DFT (r2SCAN) predicts that Os9Ni3Nb4 in P4/mmm, tetragonal has an average volume per atom of 14.2 Å^3/atom. GW (G0W0@PBEsol) gives α-NaFeO2-type BiKS2 (on the lattice of TlBiS2) a calculated direct band gap of 2.491 eV. Measurements on unstrained BiKS2 (alloy, Fm-3m) find a band gap of 1.23 eV (diffuse reflectance). hybrid DFT (HSE06) gives Li3CuSiO4 in Fmm2 a calculated VBM–CBM gap of 3.74 eV. DFT (r2SCAN) gives L10 AlTi (+1.5% biaxial strain in the (001) plane) (remark: without LO-TO splitting) a highest optical phonon frequency at Γ of 313 cm-1. DFT (PBE) gives CrAlO3 in R3c, rhombohedral a largest single-site spin moment (m_max) of 2.433 μB. DFT (PBE) predicts that AlB2-type NbB2 in P6/mmm (+2% biaxial strain in the (11-20) plane) has a density of states N(E) averaged over approximately EF ± 0.2 eV of 0.377 states/eV per atom, an average Fermi velocity of 7.581 10⁵ m/s, an orientationally averaged unscreened plasma frequency of 8.114 eV, a ρ0λ averaged over transport directions of 6.201 10⁻¹⁶ Ω m², an energy difference ΔE with respect to the unstrained lattice of 13.57 meV/atom and an average in-plane normal stress (+ tensile, − compressive) of 11.31 GPa. optB88-vdW predicts that β-brass (ZnCu) has an average volume per atom of 13.3 Å^3/atom. Measurements on it find a volume of 12.77 Å³/atom (diffraction). vdW-DF3-opt2 gives hexagonal Ge2Sb2Te5 in P-3m1 a theoretical density of 6.31 g/cc and a ΔE vs. competing phases of 5 meV/atom. Measurements on it find a density of 6.441 g/cm³ (trigonal, X-ray density). PET-MAD-S 1.6 (machine-learned potential) gives HfTiCAs in P3m1, trigonal a single-crystal elastic constant C44 of 77.12 GPa, a ν (Hill average) of 0.264, a longitudinal acoustic velocity (polycrystalline average) of 5.363 km s⁻¹, a transverse wave speed cT in a polycrystalline solid of 3.039 km s⁻¹ and a θD from elastic constants of 411.9 K. hybrid DFT (HSE06) gives Hg3PbBr5 in I4/mmm, tetragonal a calculated smallest direct band-gap energy Eg,dir of 3.25 eV. DFT (PBEsol) gives PdAuInSb in P3m1 a single-crystal elastic constant C13 of 84.14 GPa, a single-crystal elastic constant C33 of 172.4 GPa, a single-crystal elastic constant C44 of 47.53 GPa, an orientationally averaged unscreened plasma frequency of 5.933 eV, a Drude plasma frequency for light polarized in the basal plane of 6.325 eV and an intraband plasma frequency ωp (E ∥ c) of 5.056 eV. DFT (PBE) predicts that the (010) surface of Bi2Sb2Se3Te3 in Cm (4.2 Å film) has a conduction band minimum below the vacuum level of 3.44 eV. r2SCAN+rVV10 predicts that Hg3ZrTe2Br6 in C2/c has a formation energy of -0.92 eV atom⁻¹. DFT (r2SCAN) gives HfCaN2 in R-3m, rhombohedral a theoretical density of 7.88 g/cc, a ΔE vs. competing phases of -183 meV/atom and an E_coh of 6.32 eV atom⁻¹. r2SCAN+rVV10 gives Au4AgI5 in P-421m, tetragonal an average volume per atom of 31.9 Å^3/atom. r2SCAN+rVV10 predicts that Bi2SeBr in R-3m has a net magnetization of 0.00 μB per atom.